Calculated properties

Within DFT-r2SCAN, SrInGe in C2/m is found to have a B_0 of 44 GPa.
Be₅Si₃Ti₄ in P2/m, no. 10 was studied in DFT-r2SCAN, where its B_0 equals 155 GPa.
Within DFT-r2SCAN, AlHf₃N₂ in P6₃/mmc, no. 194 is found to have a B_0 of 193 GPa.
VPd6Cu5 in Cmmm was studied in DFT-PBEsol, where its B_0 equals 192 GPa.
Within DFT-r2SCAN, Cu12Ga3Ge in P4/mmm is found to have a B_0 of 147 GPa.
Y2Mn2O3Se2 in I4/mmm was studied in DFT-r2SCAN, where its B_0 equals 90 GPa.
AsRhY in P-62m, no. 189 was studied in DFT-r2SCAN, where its B_0 equals 134 GPa.
Within r²SCAN+rVV10, CuH₄O₄Rb in Amm2, no. 38 is found to have a B_0 of 34 GPa.
Pt₂Se₃Te₃Ti in P3m1, no. 156 (in the unit cell of HfPt₂Se₃Te₃) was studied in r²SCAN+D3(BJ), where its B_0 equals 33 GPa.
When EuO (Fm-3m) is measured, the bulk modulus is 110 GPa. EuO (europium monoxide) in Fm-3m, no. 225 was studied in DFT-PBE, where its B_0 equals 96 GPa.
Ba₇Cu₅ in C2/m, no. 12 was studied in DFT-r2SCAN, where its B_0 equals 17 GPa.
Al₁₅Mg₂Sr₂ in R-3m, no. 166 was studied in DFT-r2SCAN, where its B_0 equals 65 GPa.
BCdLiN₂ in I-4m2, no. 119 was studied in AM05+U, where its B_0 equals 79 GPa.
NiTiZr₂ in P4mm, no. 99 was studied in DFT-PBEsol, where its B_0 equals 124 GPa.
B₂NbNi in Pnma, no. 62 was studied in DFT-r2SCAN, where its B_0 equals 286 GPa.
Within DFT-r2SCAN, BaMo2O4(PO4)2 in P21/c is found to have a B_0 of 63 GPa.
Within DFT-r2SCAN, Fe₃GaLi₄O₈ in R-3m, no. 166 is found to have a B_0 of 133 GPa.
Experiment gives Mg (P63/mmc) a bulk modulus of 35.6 GPa (isothermal). hexagonal close-packed magnesium was studied in DFT-r2SCAN, where its B_0 equals 40 GPa.
AuCuNbTi in P4mm, no. 99 was studied in DFT-r2SCAN, where its B_0 equals 172 GPa.
Within DFT-r2SCAN, BaCa₂LaPd in P4/mmm, no. 123 is found to have a B_0 of 27 GPa.
Fe₂GeHf in Fm-3m, no. 225 was studied in DFT-r2SCAN, where its B_0 equals 154 GPa.
Ca3Mn2O7 in Cmc21 was studied in r²SCAN+U, where its B_0 equals 165 GPa.
Within DFT-r2SCAN, CaPt3Ge in P4mm is found to have a B_0 of 138 GPa.
MoSi2-type Ni₂Ta was studied in DFT-r2SCAN, where its B_0 equals 235 GPa.